HISS predicts that cubic CaCr4MnSe8 (F-43m, No. 216) (-1% uniaxial strain along [111]) has a maximum local spin moment of 4.602 μB, a ΔE vs. the undeformed cell of 0.554 meV per atom and a uniaxial stress (+ tensile, − compressive) of -0.763 GPa. DFT-PBEsol predicts that cubic AlCr4CuSe8 (F-43m, No. 216) (+2% uniaxial strain along [110]) has a maximum local spin moment of 2.763 μB, a ΔE vs. the undeformed cell of 2.085 meV per atom and a uniaxial stress (+ tensile, − compressive) of 1.801 GPa. DFT-HSE06 gives a Re_{Ge} center in β-trigermanium tetranitride (1 in 18) (remark: doubtful: two programs disagree under PBEsol) a maximum local spin moment of 0.472 μB. HSEsol predicts that rhombohedral BaO8V3 (R-3, No. 148) has a maximum local spin moment of 0.822 μB. HISS predicts that the (100) surface plane of tetragonal plutonium oxide chloride (PuOCl) (P4/nmm, No. 129) (7.9 Å film) has a maximum local spin moment of 4.363 μB. DFT-r2SCAN gives Re substituting for Ta in ZnTa2O6 (P42/mnm) (1 in 8) (remark: doubtful) a maximum local spin moment of 1.081 μB. In experiments on MnS2 (Pa-3), the ordered moment is 5 μB (for Mn, 4.2 K). TM gives MnS2 (R-3m) a maximum local spin moment of 2.956 μB. DFT-r2SCAN predicts that monoclinic ordered PbCuCrTe0.5S2.5 (Pm, No. 6) has a maximum local spin moment of 3.014 μB. vdW-DF2 predicts that Gd2CN2O2 (P-3m1) (+1.6% biaxial strain in the (0001) plane) has a maximum local spin moment of 6.754 μB. DFT-r2SCAN gives tetragonal MoO4Zr (I41/amd, No. 141) a maximum local spin moment of 1.445 μB. DFT-PBEsol predicts that rhombohedral F6NiSn (R-3, No. 148) has a maximum local spin moment of 1.689 μB. SOGGA predicts that hexagonal CsGdTe2 (P63/mmc, No. 194) has a maximum local spin moment of 6.777 μB. Experimentally, MgO4V2 (tetragonally distorted spinel, I-4m2) has an ordered moment of 0.47 μB (for V, neutron diffraction). DFT-HSE06 predicts that orthorhombic MgO4V2 (Cmcm, No. 63) (remark: not the ground state) has a maximum local spin moment of 1.637 μB. OFR2 predicts that tetragonal IOPu (P4/nmm, No. 129) has a maximum local spin moment of 4.968 μB. DFT-PBEsol gives monoclinic Mg2MoO4 (C2/c, No. 15) a maximum local spin moment of 1.559 μB. In experiments on NiTiO3 (R-3), the ordered moment is 2.25 μB (powder, for Ni, neutron diffraction). DFT-HSE06 predicts that rhombohedral nickel titanium trioxide (NiTiO3) (R3, No. 146) has a maximum local spin moment of 1.707 μB. r2SCAN+rVV10 gives rhombohedral FeLa2NaO6 (R-3, No. 148) a maximum local spin moment of 2.480 μB. DFT-r2SCAN gives the (111) surface plane of cubic Br6Cs2Mn (Fm-3m, No. 225) (12.2 Å film) a maximum local spin moment of 3.265 μB. MVS gives zircon-type gadolinium orthovanadate (-1.6% uniaxial strain along [001]) a maximum local spin moment of 6.744 μB. DFT-r2SCAN gives the (010) surface plane of orthorhombic Cl3FK2V (Immm, No. 71) (9.8 Å film) (remark: not the ground state) a maximum local spin moment of 2.393 μB. HISS gives tetragonal SbSe3Sm4 (I4/mmm, No. 139) (-1% biaxial strain in the (001) plane) (remark: doubtful: the cells may be in different spin or electronic states, so their differences needn't come from the stated change) a maximum local spin moment of 5.844 μB. DFT-PBEsol predicts that cubic Ba2FeLaO6 (Fm-3m, No. 225) has a maximum local spin moment of 2.372 μB. DFT-r2SCAN predicts that monoclinic F4GeNi (C2/c, No. 15) (at 3 GPa) has a maximum local spin moment of 1.741 μB. DFT-PBEsol gives rhombohedral Cd3MnTe4 (R3m, No. 160) (spins ferromagnetic) a maximum local spin moment of 4.255 μB. DFT-PBEsol predicts that rhombohedral BaNiO8Te2 (R-3, No. 148) (spins parallel) has a maximum local spin moment of 1.473 μB. DFT (LDA) gives UWB4 (Cmmm) (remark: doubtful) a maximum local spin moment of 0.000 μB. MS1 gives trigonal Cl6CsMnSc (P312, No. 149) a maximum local spin moment of 4.560 μB. DFT-HSE06 gives cubic AlO6RuSr2 (Fm-3m, No. 225) (-1% biaxial strain in the (001) plane) (remark: not the ground state) a maximum local spin moment of 2.067 μB, a ΔE vs. the undeformed cell of 2.681 meV per atom and a mean in-plane stress (negative in compression) of -3.607 GPa. DFT-HSE06 predicts that rhombohedral nickel metasilicate (NiSiO3) (R3c, No. 161) has a maximum local spin moment of 1.717 μB. DFT-HSE06 gives monoclinic MnSe5Ta (P21/m, No. 11) (spins alternating (010) planes) a maximum local spin moment of 3.991 μB. DFT (LDA) gives hexagonal ClCoHO (P63mc, No. 186) (spins up-down-up-down) a maximum local spin moment of 2.600 μB and an energy relative to the state initialized with parallel spins of 1.133 meV per Co atom. DFT-HSE06 gives the (110) surface plane of monoclinic F5NiY (C2/c, No. 15) (10.1 Å film) (remark: not the ground state) a maximum local spin moment of 1.788 μB.